Simulation summary

MoB2 [Pmmn] | PBEsol | lowest zone-center optical phonon frequency (negative if imaginary): 231.5 cm⁻¹ | average linear thermal expansion coefficient at 300 K: 4.060 ppm/K | mean Gruneisen parameter ⟨γ⟩ (300 K): 1.273 | C<sub>p</sub> at 300 K: 48.33 J/(mol K) | entropy at 298.15 K: 35.67 J/(mol K); vs experiment: MoB2 (phase not stated): linear thermal expansion coefficient = 7.7 10⁻⁶/K
BaSr2Sb2 [P-3m1] | r²SCAN+rVV10 | S<sub>vib</sub> at 50 K: 47.5 J/(mol K) | S<sub>vib</sub> at 100 K: 111.0 J/(mol K) | S<sub>vib</sub> at 200 K: 190.5 J/(mol K) | S<sub>vib</sub> at 298 K: 239.0 J/(mol K) | S<sub>vib</sub> at 600 K: 325.0 J/(mol K) | S<sub>vib</sub> at 1000 K: 388.5 J/(mol K)
hexagonal NaTi<sub>3</sub>Bi<sub>5</sub> [No. 191] | r²SCAN+rVV10 | energy above hull (E<sub>hull</sub>): 42 meV/atom | cohesive energy: 3.43 eV per atom | DOS(E<sub>F</sub>): 0.46 per eV per atom | γ<sub>bare</sub>: 9.90 mJ/(mol K²) | theoretical density: 7.87 g/cm^3 | energy of formation including the spin-orbit interaction: -0.223 eV per atom
monoclinic Ni<sub>3</sub>V(PO<sub>4</sub>)<sub>4</sub> [No. 6] | r²SCAN+U | energy above hull (E<sub>hull</sub>): 107 meV/atom | DOS(E<sub>F</sub>): 0.07 per eV per atom | γ<sub>bare</sub>: 3.8 mJ/(mol K²) | theoretical density: 3.83 g/cm^3
monoclinic Au<sub>8</sub>Sn<sub>2</sub>Bi [No. 12] | r²SCAN | energy above hull (E<sub>hull</sub>): 69 meV/atom | cohesive energy: 3.27 eV per atom | DOS(E<sub>F</sub>): 0.37 per eV per atom | γ<sub>bare</sub>: 9.7 mJ/(mol K²) | theoretical density: 14.63 g/cm^3 | energy of formation including the spin-orbit interaction: 0.031 eV per atom
monoclinic Pa<sub>5</sub>NpN<sub>6</sub> [No. 12] | r²SCAN | energy above hull (E<sub>hull</sub>): 0.0 meV/atom | cohesive energy: 7.18 eV per atom | DOS(E<sub>F</sub>): 0.61 per eV per atom | γ<sub>bare</sub>: 17.2 mJ/(mol K²) | theoretical density: 13.55 g/cm^3 | energy of formation including the spin-orbit interaction: -1.782 eV per atom
La4CuSi3 [Pmm2] | r²SCAN | energy above hull (E<sub>hull</sub>): 61 meV/atom | cohesive energy: 4.84 eV per atom | DOS(E<sub>F</sub>): 0.63 per eV per atom | γ<sub>bare</sub>: 11.84 mJ/(mol K²) | theoretical density: 5.61 g/cm^3
La3Ni7Rh2 [R-3m] | r²SCAN | energy above hull (E<sub>hull</sub>): 98 meV/atom | cohesive energy: 4.91 eV per atom | DOS(E<sub>F</sub>): 0.69 per eV per atom | γ<sub>bare</sub>: 19.6 mJ/(mol K²) | theoretical density: 9.09 g/cm^3
MnZr2TiS6 [R3] | r²SCAN | energy above hull (E<sub>hull</sub>): 77 meV/atom | cohesive energy: 5.27 eV per atom | DOS(E<sub>F</sub>): 0.19 per eV per atom | γ<sub>bare</sub>: 4.5 mJ/(mol K²) | theoretical density: 3.91 g/cm^3
TiFe4Si2 [P42/mnm] | r²SCAN | energy above hull (E<sub>hull</sub>): 121 meV/atom | cohesive energy: 4.95 eV per atom | DOS(E<sub>F</sub>): 0.60 per eV per atom | γ<sub>bare</sub>: 9.94 mJ/(mol K²) | theoretical density: 6.13 g/cm^3
monoclinic Zr<sub>2</sub>IrSi<sub>2</sub> [No. 12] | r²SCAN | energy above hull (E<sub>hull</sub>): 38 meV/atom | cohesive energy: 6.64 eV per atom | DOS(E<sub>F</sub>): 0.45 per eV per atom | γ<sub>bare</sub>: 5.25 mJ/(mol K²) | theoretical density: 8.46 g/cm^3 | energy of formation including the spin-orbit interaction: -1.070 eV per atom
orthorhombic Ga [No. 64] | r²SCAN | equilibrium volume at 300 K: 19.54 Å^3/atom | crystal density (300 K): 5.93 g/cm^3 | bulk modulus without zero-point or thermal effects: 63 GPa | volumetric elastic modulus at 0 K: 62 GPa | volumetric elastic modulus at 300 K: 58 GPa | constant-pressure heat capacity at 300 K: 24.8 J/(mol K); vs experiment: volume = 19.47 Å³/atom (diffraction), density = 5.91 g/cm³ (complex, 298 K), bulk modulus = 56.9 GPa (pseudotetragonal, 273 K), heat capacity = 25.9 J/(mol K) (α, orthorhombic, 298 K)